Computed values

Task: estimate the r²SCAN result for Ag3RhNb2S6 (R-3m).
Answer: calculated energy gap 0.15 eV

Task: estimate the GW (G0W0 from PBEsol) result for antifluorite potassium telluride (biaxial ε∥ = -2%, (001) plane).
Answer: calculated energy gap 3.68 eV

Q: What does PBE give for Th2Pd2Se (I4/mmm)?
A: The calculated energy gap is 0.00 eV.

Task: estimate the GW (G0W0 from PBEsol) result for KLaTe2 (R-3m).
Answer: calculated energy gap 2.47 eV

Q: What does HSE06 give for BaSrSbCl (Pnma)?
A: The calculated energy gap is 1.12 eV.

Task: estimate the PBEsol result for Mg3Sb2 (P-3m1) (-2% uniaxial strain along [11-20]) (remark: doubtful: the gap is so narrow that the bands may be crossed or inverted).
Answer: calculated energy gap 0.07 eV
Experiment gives unstrained Mg3Sb2 (P-3m1) a band gap of 0.8 eV.

Task: estimate the HSE06 result for TiOF2 (P4mm).
Answer: calculated energy gap 4.84 eV
In experiments on TiOF2 (cubic, Pm-3m), the band gap is 2.97 eV (powder, UV-Vis diffuse reflectance).

Task: estimate the HSE06 result for Cs2Tl3I7 (Amm2).
Answer: calculated energy gap 1.02 eV

Task: estimate the r²SCAN result for HfB12 (Fm-3m).
Answer: calculated energy gap 0.00 eV

Task: estimate the HSE06 result for HfSiC2 (R3m) (-1.2% biaxial strain in the (0001) plane).
Answer: calculated energy gap 2.02 eV

Q: What does LDA give for MgCo6P4 (P-6m2)?
A: The calculated energy gap is 0.00 eV.

Task: estimate the HSE06 result for NaAgCo2O4 (P-1).
Answer: calculated energy gap 3.36 eV